1T-niobium(IV) sulfide (NbS2) by PBEsol+DMFT -> γel 5.280 mJ/(mol K²) [measured: NbS2 (P63/mmc): Sommerfeld coefficient = 18.39 mJ/(mol K²) (below 10 K, from the heat capacity, on a polycrystal)]
Ni15Sb2As4 (P63cm, #185), element: Sb by a learned potential, harmonic, on a structure that the potential relaxed and DFT didn't -> edge ratio ν_high/ν_low of the lowest-lying vibrational band gap predicted by an ML potential (1 for a gapless spectrum) 1, ZPE (MLIP) 32.3 meV per atom, vibrational entropy at 298 K by a learned potential 691 J/(mol K), average vibrational frequency of Sb from a machine-learning potential 158 cm-1, rms displacement of Sb along one axis at 298 K from a machine-learned potential 0.0851 angstrom
CaGa2P2 (P63/mmc) by r2SCAN -> vibrational entropy at 50 K 10.5 J/(mol K), vibrational entropy at 100 K 40.5 J/(mol K), vibrational entropy at 200 K 99.0 J/(mol K), vibrational entropy at 298 K 142.0 J/(mol K), vibrational entropy at 600 K 224.5 J/(mol K), vibrational entropy at 1000 K 287.5 J/(mol K)
Cu3Al2NiO6 (C2/m, #12) by PBEsol+DMFT -> γel 7.73 mJ/(mol K²)